Computed values

When Ba3SrF8 [I4/mmm] is calculated with r2SCAN shifted to the HSE06 gap, the n∞ is 1.50, the ε∞ is 2.24, the index of refraction at 589 nm is 1.50, the long-wavelength birefringence is 0.000, the Δn at 589 nm is 0.000 and the Abbe number Vd is 94.
We ran MACE-MPA-0 (a learned potential that was trained on PBE), at its own relaxed structure and not DFT's on cubic Cu2NiSn [Fm-3m, #225] and found that its heat of formation is 0.04 eV/atom. As measured, Cu2NiSn (alloy, Fm-3m) has a formation enthalpy of -56.39 kJ/mol (298 K, tin solution drop calorimetry).